First-principles data

Formula, Symmetry, System, experimental value, Functional, Calculated smallest direct gap [eV]
ordered ZnS₀.₅Te₀.₅, R3m, uniaxial strain ∥ [0001]: -0.5%, -, GLLB-SC, 0.902
rutile tin dioxide, -, -, "band gap = 3.8 eV (rutile, powder, UV-vis-NIR diffuse reflectance)", PBEsol+D3, 0.400
ordered AlP₀.₅Sb₀.₅, P4̄m2, "ε = +2% along [100], all other strain components zero", -, PBEsol0, 1.790
InGaP2, P3m1, "(11-20) surface, 8.0 Å film", "bulk Ga0.5In0.5P (alloy, F-43m): band gap = 1.98 eV", r²SCAN, 2.131
ordered PbS₀.₂Te₀.₈, I4/mmm, -, -, HSEsol, 0.636
CsCu₂I₃, Cmcm, -, -, PBEsol, 2.149
zinc-blende ZnSe, F-43m, -1% biaxial strain in the (001) plane, unstrained ZnSe (F-43m): band gap = 2.8 eV (bulk), PBE0@PBE, 3.135
delafossite CuGaO2, R-3m, -1% biaxial strain in the (0001) plane, "unstrained CuGaO2 (Pna21): band gap = 1.47 eV (powder, diffuse reflectance absorption edge)", HSE06, 3.859
KLiTe, P4/nmm, -, -, GW (G₀W₀@PBEsol), 3.788
2H-indium arsenide, -, -, "InAs (wurtzite, P63mc): band gap = 0.48 eV (nanostructure, 10 K, polarized photocurrent spectroscopy)", HSE06, 0.501
ordered Sc₀.₅Al₀.₅N, R3̄m, -1.6% equibiaxial strain in (0001), -, PBEsol, 2.453
ScGaN2, P-4m2, -, -, HSE06, 4.081
TlInS2-III, P63/mmc, -, "TlInS2 (layered, C2/c): smallest direct gap = 2.58 eV (10 K, absorption and reflection spectroscopy)", GW (G₀W₀@PBE), 1.778
WMo2Si6, C222, -4.5% uniaxial strain along [010], -, HSE06, 1.016
BaAl2HfO6, R32, at 3 GPa, -, HSE06@PBE, 5.032
HfSnO₄, I4₁/amd, -, -, PBEsol, 2.546